DFT results

As measured, CdSnAs2 (I-42d) has a band gap of 0.26 eV. orthorhombic CdSnAs₂ in Ama2 was studied in TM, where its calculated Eg equals 0.00 eV.

Experiment gives GeO2 (rutile, P42/mnm) a band gap of 4.68 eV (10 K, optical absorption). Within hybrid DFT (HSE06), tetragonal GeO₂ in I-4m2 is found to have a calculated Eg of 5.74 eV.

Experiment gives ScPd2Sn (Fm-3m) a band gap of 0 eV (a metal, no gap). Within HSE03, Heusler ScPd₂Sn in Fm-3m is found to have a calculated Eg of 0.00 eV.

Experiment gives InGaZnO4 (R-3m) a band gap of 3.5 eV (single crystal). rhombohedral InGaZnO₄ in R3m was studied in PBEsol+D3(BJ), where its calculated Eg equals 1.15 eV.